formula	symmetry	case	functional	result	experiment
CsCdSb	#194	element: Cs	PBEsol, harmonic	ratio of the lowest phonon gap's upper edge to its lower (1 if there is no gap) by PBEsol 1.1; zero-point energy by PBEsol 14.4 meV per atom; vibrational entropy at 298 K by PBEsol 161.7 J/(mol K); mean frequency of Cs's vibrations by PBEsol 49 cm⁻¹; mean force constant of Cs by PBEsol 20 N/m; root-mean-square displacement of Cs along one axis at 0 K by PBEsol 0.0531 Å	-
Ta	Im-3m	at 12 GPa	DFT-PBEsol	mean linear thermal expansion coefficient at 300 K 5.429 10⁻⁶/K; mean Grüneisen parameter at 300 K 1.654; heat capacity at constant pressure at 300 K 25.16 J/(mol K); entropy at 298.15 K 38.90 J/(mol K)	Ta (Im-3m) at ambient pressure: Grüneisen parameter 1.64 (300 K, thermodynamic value), heat capacity 25 J/(mol K) (293 K, listed as c_v); Ta (bcc, Im-3m) at ambient pressure: linear thermal expansion coefficient 6.55 10⁻⁶/K (273 to 373 K), standard entropy 41.472 J/(mol K) (298 K)
FrBHBr3	#62	-	r²SCAN+rVV10, harmonic, at constant volume	harmonic heat capacity at 298 K by r2SCAN 117.0 J/(mol K)	-
Co2NiBe2B	#63	element: Ni	r²SCAN, harmonic	ratio of the lowest phonon gap's upper edge to its lower (1 if there is no gap) by r2SCAN 1.02; zero-point energy by r2SCAN 68.1 meV per atom; vibrational entropy at 298 K by r2SCAN 99.0 J/(mol K); mean frequency of Ni's vibrations by r2SCAN 249 cm⁻¹; mean force constant of Ni by r2SCAN 242 N/m; root-mean-square displacement of Ni along one axis at 0 K by r2SCAN 0.036 Å	-
PtIn2	Fm-3m	-	DFT-PBEsol	mean linear thermal expansion coefficient at 300 K 11.31 10⁻⁶/K; mean Grüneisen parameter at 300 K 1.935; heat capacity at constant pressure at 300 K 75.15 J/(mol K); entropy at 298.15 K 128.67 J/(mol K)	-
CdHgSe2	P-4m2	-	DFT-PBEsol	mean Grüneisen parameter at 300 K 0.318; heat capacity at constant pressure at 300 K 96.76 J/(mol K); entropy at 298.15 K 186.72 J/(mol K)	-
L12 hafnium trialuminide (HfAl3)	-	-	DFT (LDA)	lowest optical phonon at the zone centre (negative if imaginary) 202.7 cm⁻¹; mean linear thermal expansion coefficient at 300 K 11.12 10⁻⁶/K; mean Grüneisen parameter at 300 K 1.673; heat capacity at constant pressure at 300 K 92.36 J/(mol K); entropy at 298.15 K 106.56 J/(mol K)	-
ScZr3As4	P4/mmm	-	PBEsol, quasi-harmonic to first order, at constant pressure	heat capacity at constant pressure at 300 K by PBEsol 192.8 J/(mol K)	-
ScB2C2	#127	-	PET-OMAD-S (machine-learned potential)	lowest optical phonon at the zone centre (negative if imaginary) 167.6 cm⁻¹; mean linear thermal expansion coefficient at 300 K 6.414 10⁻⁶/K; mean Grüneisen parameter at 300 K 1.139; heat capacity at constant pressure at 300 K 71.95 J/(mol K); entropy at 298.15 K 59.30 J/(mol K)	-
Na5Pt6Ge6	#229	-	a learned potential, quasi-harmonic to first order, at constant pressure, on a structure that the potential relaxed and DFT didn't	heat capacity at constant pressure at 300 K by a learned potential 413 J/(mol K)	-
SrTcRhSi2	#129	-	a learned potential, harmonic, on a structure that the potential relaxed and DFT didn't	ratio of the lowest phonon gap's upper edge to its lower (1 if there is no gap) by a learned potential 1.34; zero-point energy by a learned potential 40.6 meV per atom; vibrational entropy at 298 K by a learned potential 142.0 J/(mol K)	-
Li2BaHgSb2	#156	-	PET-OMAD, quasi-harmonic to first order, at constant pressure, on a structure that the potential relaxed and DFT didn't	heat capacity at constant pressure at 300 K by a learned potential 148.8 J/(mol K)	-
AlB2N3	#36	-	DFT-PBEsol	mean linear thermal expansion coefficient at 300 K 2.201 10⁻⁶/K; mean Grüneisen parameter at 300 K 0.783; heat capacity at constant pressure at 300 K 67.26 J/(mol K); entropy at 298.15 K 37.098 J/(mol K)	-
NaCuTe	P-6m2	element: Na	r²SCAN+rVV10, harmonic, at constant volume	harmonic heat capacity at 298 K by r2SCAN 72.6 J/(mol K)	-
δ′-LiAl3	Pm-3m	-	DFT-PBE	mean linear thermal expansion coefficient at 300 K 19.07 10⁻⁶/K; mean Grüneisen parameter at 300 K 1.607; heat capacity at constant pressure at 300 K 92.64 J/(mol K); entropy at 298.15 K 99.92 J/(mol K)	-
half-Heusler MgNiSb	-	-	DFT (LDA)	lowest optical phonon at the zone centre (negative if imaginary) 184.2 cm⁻¹; mean linear thermal expansion coefficient at 300 K 12.51 10⁻⁶/K; mean Grüneisen parameter at 300 K 1.702; heat capacity at constant pressure at 300 K 71.97 J/(mol K); entropy at 298.15 K 93.18 J/(mol K)	-